C₃Ge₂Si₃Sn₄ (space group Cm) by r2SCAN meta-GGA -> mean density of states in a window of roughly ±0.4 eV centred on EF 0.154 states/eV per atom, maximum zone-centre vibrational frequency of the computational cell 597.3 cm⁻¹, energy relative to the composition-weighted average of Ge₂SiC and Sn₂SiC in their P3m1 forms 10.91 meV/atom
Al₂As₄Cu₄Ga₂MgO₂₀ (space group P1) by r2SCAN meta-GGA -> V/N 13.5 Å³ per atom
zircon DyO₄V by vdW-DF3-opt2 -> G_iso 52.0 GPa, Young's modulus of a randomly oriented polycrystal 139 GPa, Poisson's ratio (polycrystalline average) 0.335, second-order elastic constant C11 259 GPa, second-order elastic constant C12 50.5 GPa, second-order elastic constant C13 86.3 GPa [experimental value: C11 = 242 GPa, C12 = 50 GPa (tetragonal I4_1/amd, 298 K, Brillouin scattering)]
B₄Ir₅Y₂ (space group Fmmm) by DFT (PBEsol) -> formation energy -0.76 eV/atom